Crystal	Space group	System	lab value	Theory	Remark	Result
LaSnSe	#129	-	-	r2SCAN+rVV10	-	interband ε2 (3 eV) 8.0; interband ε2 (5 eV) 6.8
ordered Mg₀.₅Hg₀.₅Se	#122	-	-	r2SCAN + spin-orbit coupling	-	valence split off energy 0.29 eV; valence spin splitting 0.00 meV; valence spin splitting coefficient α 0.13 eV Å; conduction spin splitting 0.00 meV; conduction spin splitting coefficient α 0.07 eV Å
Sr2Co2CP2	C2/m	-	-	r2SCAN	-	density of states within about 0.2 eV of the Fermi level 0.659 states/eV per atom
wurtz-stannite Li₂CdSiS₄	-	-	-	r2SCAN	-	rms displacement along one axis at 298 K (Li) 0.143 Å; rms displacement along one axis at 298 K (Cd) 0.129 Å; rms displacement along one axis at 298 K (Si) 0.097 Å; rms displacement along one axis at 298 K (S) 0.113 Å
CaZn(CO₃)₂	#81	-	-	PBEsol ΔSCF, scaled to measurement	-	estimated energy of Ce³⁺'s lowest 4f-5d absorption 3.79 eV
a-SiCaBAlOx (Si:Ca:B:Al = 51:22:14:13)	-	-	-	r2SCAN+rVV10	a learned potential made the glass; this method failed its lab check; its conductivities tend to be low	Allen-Feldman thermal conductivity (600 K) 0.960 W/(m K)
Mg₁₄ZnFeO₁₆	#47	-	-	r2SCAN+U	-	electron mass (along b) 0.40 m_e; electron mass (along a) 0.41 m_e; electron mass (along c) 0.43 m_e
a-SnZnGaOx (Sn:Zn:Ga = 39:36:25)	-	-	-	r2SCAN+rVV10	a learned potential made the glass	density 6.037 g/cm³; Young's modulus 120.913 GPa; mean coordination of the cations 5.038; mean bond length 2.007 Å; formation energy -1.770 eV/atom
RhAu	Fddd	-	-	HSE06	-	magnetic moment 0.61 μB per atom
PtTeSe/ZrSe₂ van der Waals heterostructure	-	-	-	HSE06 with r2SCAN's spin-orbit shift	-	calculated lower sheet's gap 1.08 eV; calculated upper sheet's gap 1.13 eV
Mo3WSe12	Cm	-	-	rev-vdW-DF2	-	formation energy -0.07 eV per atom
BeCN₂	#119	Sc(Be) defect, in equilibrium with the host's decomposition products	-	r2SCAN with HSE06 band edges	-	formation energy with Fermi level in mid gap 2.57 eV
Sc2CuAu	Fm-3m	-	-	r2SCAN	-	states at Fermi level with spin-orbit coupling 0.56 per eV per atom
AgFe2Br6Cl2	P-1	-	-	r2SCAN+U+rVV10	-	mean Bader charge (Ag) 0.69 e; mean Bader charge (Fe) 1.46 e; mean Bader charge (Br) -0.43 e; mean Bader charge (Cl) -0.51 e
NaScAg₂Cl₆	#146	at 6 gigapascals	-	HSE06	-	calculated smallest direct gap 4.634 eV; hole mass (harmonic mean over directions) 4.665 m_e
BaScPt₂Al	#119	-	-	r2SCAN	-	interband ε2 (3 eV) 12; interband ε2 (5 eV) 7.6
zirconia (ZrO₂)	#29	Co(Zr) defect, in the growth environment that most promotes this defect	-	r2SCAN with HSE06 band edges	-	formation energy with Fermi level at valence band top (charge 0) 2.66 eV; formation energy with Fermi level at valence band top (charge -1) 4.14 eV; formation energy with Fermi level at valence band top (charge -2) 6.43 eV
Nb₃Al₂C	#213	Pb(Nb) defect, 1/24 substitution	-	MACE-MPA-0 (machine-learned potential)	-	substitution energy 3.67 eV
rhombohedral lanthanum aluminate	#167	-	formation enthalpy = -1801.6 kJ/mol (perovskite, 298 K)	r2SCAN	-	formation energy -3.62 eV per atom
Ca₇VN₆	#60	-	-	r2SCAN	-	energy above hull 83 meV/atom; cohesive energy 4.55 eV/atom; density 3.11 g/cm³
ordered ZnS₀.₂Te₀.₈	#44	-	-	Stillinger-Weber (force field)	-	lowest optical phonon at the zone centre (negative if imaginary) 53.16 cm⁻¹
P₃TeO₉	#9	-	-	r2SCAN	-	other spins edge below the valence band top 1.56 eV; other spins edge above the conduction band bottom 1.57 eV
gallium arsenide (GaAs)	-	V(As) defect	-	HSE06	v_As can rearrange into a lower defect	transition level above valence band (+3/+1) 0.07 eV; transition level below conduction band (+3/+1) 1.28 eV; transition level above valence band (+1/-1) 0.78 eV; transition level below conduction band (+1/-1) 0.57 eV
Cu₂MgSiSe₄	#31	-	-	HSE06	-	formation energy -0.69 eV per atom